Simulation summary

DFT-HSE06 gives a random alloy of Zr0.926Te0.074Se2 [P-3m1] a calculated VBM–CBM gap of 1.15 eV.
DFT-HSE06 predicts that CoCl2·H2O [Pna2_1] has a calculated VBM–CBM gap of 4.31 eV.
DFT-r2SCAN predicts that niobium manganese aluminum silicide (NbMn6Al6Si8) [I4mm] has a calculated VBM–CBM gap of 0.00 eV.
HSE03 predicts that silver copper selenide (Ag3CuSe2) [R32] has a calculated VBM–CBM gap of 0.30 eV.
DFT-HSE06 gives ordered InSb0.5P0.5 [I-42d] a calculated VBM–CBM gap of 0.75 eV.
DFT-r2SCAN gives lithium gold aluminum selenide (LiAuAl2Se4) [I-42m] a calculated VBM–CBM gap of 1.70 eV.
HSE06+D3 predicts that manganese metasilicate clinopyroxene (remark: D3 may have made this false) has a calculated VBM–CBM gap of 4.26 eV.
BLYP predicts that Ga5Al3N8 [Amm2] has a calculated VBM–CBM gap of 2.70 eV.
DFT-HSE06 gives CdZn5S3Se3 [P3m1] a calculated VBM–CBM gap of 2.31 eV.
DFT-PBEsol gives rubidium lead hydride (RbPbH2) [C2] a calculated VBM–CBM gap of 1.49 eV.
DFT-r2SCAN predicts that intermetallic Ca2Cu5Zn12 [R-3m] has a calculated VBM–CBM gap of 0.00 eV.
DFT-HSE06 predicts that a random alloy of InAlP (In content 89.2%) [F-43m] has a calculated VBM–CBM gap of 1.67 eV.
DFT-HSE06 predicts that Sr6Bi2SbN [P21/c] has a calculated VBM–CBM gap of 0.91 eV.
optB88-vdW predicts that Mg4ZnCd3In4 [P-43m] has a calculated VBM–CBM gap of 0.00 eV.
DFT-r2SCAN gives barium samarium magnesium nitride (Ba2SmMgN3) [Pnma] (remark: 4f levels left out) a calculated VBM–CBM gap of 1.45 eV.
r2SCAN+rVV10 predicts that Y2TiSnO6 [P21/m] has a calculated VBM–CBM gap of 1.20 eV.
r2SCAN+rVV10 gives W3MoSe8 [P-6m2] a calculated VBM–CBM gap of 1.05 eV.
HISS gives AlB2-type calcium disilicide [P6/mmm] (external pressure of 2.5 GPa) a calculated VBM–CBM gap of 0.00 eV. Experiment gives CaSi2 (6-layer polytype, R-3m) at ambient pressure a band gap of 0 eV (metallic, no gap).
an optimally tuned hybrid with spin-orbit coupling predicts that lanthanum oxytelluride (La2O2Te) [I4/mmm] has a calculated VBM–CBM gap of 3.06 eV.